[HSE06] hexagonal Fe1 Ga1 Mn3 S6 (space group P63, #173): computed E_gap = 2.06 eV
[r²SCAN] tetragonal As2 Ca1 Rh2 (space group I4/mmm, #139): crystal density = 7.28 g/cm³, ΔE vs. competing phases = 38 meV/atom, crystal binding energy relative to isolated atoms = 4.58 eV per atom, electronic DOS g(E_F) = 0.51 per eV per atom
[PBEsol] rock-salt SrSe (space group Fm-3m, #225), 4 GPa: modulus of rigidity (Hill average) = 33.86 GPa, Young's modulus E in the Hill approximation = 86.05 GPa, c11 = 150.7 GPa, c12 = 18.41 GPa, c44 = 20.88 GPa
[HSE06] tetragonal Hg1 Li2 Sn1 Te4 (space group I-42m, #121): computed direct band gap = 1.27 eV
[PBEsol] monoclinic Co1 Cs1 H5 Rb1 (space group P21/m, #11): position of the strongest infrared absorption line = 1278 cm^-1, IR intensity of the strongest mode = 3411 km/mol per formula unit, total IR intensity per unit volume = 63.44 km/mol per Å³, strongest IR peak intensity normalized to the sum of all IR intensities = 40 %, ω_max(Γ) without LO-TO splitting = 1853 cm^-1
[HSE06] rhombohedral I1 K2 Tl1 (space group R-3m, #166): magnetization M = 0.00 μ_B/atom
[PBEsol] tetragonal C2 Mo1 Si1 (space group P-4m2, #115): N(E) within ~0.2 eV of E_F = 0.669 states/eV per atom, mean Fermi speed = 3.931 10⁵ m/s, modulus of rigidity (Hill average) = 65.87 GPa, Young's modulus E in the Hill approximation = 179.5 GPa, c11 = 337.7 GPa, c12 = 113.7 GPa
[PET-OMat-S (machine-learned potential)] beta1-NiZn (space group P4/mmm): modulus of rigidity (Hill average) = 60.58 GPa, Young's modulus E in the Hill approximation = 160.0 GPa, c11 = 223.1 GPa, c12 = 89.62 GPa, c13 = 136.0 GPa, c33 = 170.4 GPa
[LDA] rock-salt CaO: volume per atom = 13.1 Å³/atom [observed: volume = 13.94 Å³/atom (298 K, diffraction)]
[the Bethe-Salpeter equation (on r2SCAN's bands, from HSE06's gap)] rhombohedral Ca2 Mo1 O6 Sr1 (space group R3, #146), gap: HSE06: optical gap (first bright exciton, based on the HSE06 fundamental gap) = 3.11 eV
[r2SCAN+rVV10] rhombohedral Cu1 Fe1 Se2 (space group R3m, #160): maximum local magnetic moment = 3.33 μ_B, saturation magnetization = 0.00 T, abs(P(E_F)) = 0.0 %, energy by which FM order is favored over the best competing order = -292.5 meV per magnetic atom
[r²SCAN] rhombohedral H5 Ti2 (space group R-3m, #166): volume per atom = 6.2 Å³/atom
[r²SCAN] BaCoO2 (space group C2/c): maximum local magnetic moment = 2.15 μ_B, saturation magnetization = 0.00 T, energy by which FM order is favored over the best competing order = -135 meV per magnetic atom
[r²SCAN] monoclinic Ba1 O3 Te1 (space group P21/m, #11): crystal density = 5.54 g/cm³, ΔE vs. competing phases = -27 meV/atom, crystal binding energy relative to isolated atoms = 4.66 eV per atom
[PBEsol] monoclinic As3 In6 P1 Sb2 (space group Cm, #8): N(E) within ~0.4 eV of E_F = 0.352 states/eV per atom
[r2SCAN+rVV10] AcOF (space group R-3m): magnetization M = 0.00 μ_B/atom
[PBE] orthorhombic B1 C3 La1 (space group Pbam, #55): magnetization M = 0.00 μ_B/atom
[r2SCAN, quasi-harmonic to first order] tetragonal Mo1 Nb1 O6 Rb1 (space group P41, #76): thermal expansion coefficient along the c axis at 300 K calculated with r2SCAN = -8.4 ppm/K
[DD-RSH-CAM with spin-orbit coupling] trigonal Al2 Ga6 S9 (space group P3m1, #156): computed E_gap = 2.17 eV
[r2SCAN, of the electrons alone] orthorhombic K2 Pd1 Te2 (space group Immm, #71): Δn = 1.360, RI = 2.656
[optB88-vdW] AlBN2 (space group R3m), +1.6% biaxial strain in the (0001) plane, other dimensions held: computed E_gap = 3.48 eV
[PBE] double perovskite Sr2MgWO6 (space group I4/m, #87): E_form = -2.75 eV per atom
[PBEsol with the coupling to phonons] tetragonal Te1 Y1 (space group P4/nmm, #129): Sommerfeld coefficient = 3.41 mJ/(mol K²)
[LDA] r-BN (space group R3m, #160), nanosheet, thickness of 3 layers: energy of cleavage = 0.19 J/m^2